Q: What does r²SCAN give for CsGd(SeO4)2 (P-3)?
A: The calculated direct band gap is 4.91 eV.

Task: estimate the HSE result for NpH4I5 (P1).
Answer: calculated direct band gap 1.75 eV

Task: estimate the HSE result for In3AsSe3 (Cm).
Answer: calculated direct band gap 0.93 eV and calculated E_g^SOC 0.90 eV

Task: estimate the HSE result for LiGeSbTe3 (P1).
Answer: calculated direct band gap 0.43 eV and calculated E_g^SOC 0.36 eV

Task: estimate the r²SCAN0 result for cubic boron antimonide.
Answer: calculated direct band gap 4.36 eV

Q: What does r²SCAN+rVV10 give for Na2Pb3HfSe6 (C2/m)?
A: The calculated direct band gap is 1.45 eV and the calculated E_g^SOC is 1.07 eV.

Task: estimate the r²SCAN+rVV10 result for Tl2BaSnTe4 (I-42m).
Answer: calculated direct band gap 0.76 eV and calculated E_g^SOC 0.49 eV

Task: estimate the r²SCAN result for HoMnO3 (holmium manganite) (P6_3cm) (remark: 4f levels left out).
Answer: calculated direct band gap 1.01 eV
As measured, it has an optical gap of 1.35 eV (powder, absorption edge).

Q: What does HSE give for Na2LiNp3S6 (C2/m)?
A: The calculated direct band gap is 1.65 eV.

Task: estimate the HSE result for YBi3Mo2O12 (C2/c).
Answer: calculated direct band gap 3.97 eV, calculated E_g^SOC 3.75 eV and calculated minimum direct band gap with spin-orbit coupling 3.78 eV

Q: What does HSE give for AcCuTeO6 (P312)?
A: The calculated direct band gap is 2.94 eV and the calculated E_g^SOC is 2.82 eV.

Task: estimate the HSE result for CoTeO4 (P2_1/c).
Answer: calculated direct band gap 2.01 eV and calculated E_g^SOC 2.01 eV
Measurements on CoTeO4 (P21/c) find a band gap of 2.42 eV (dirutile-type monoclinic, optical absorption spectroscopy).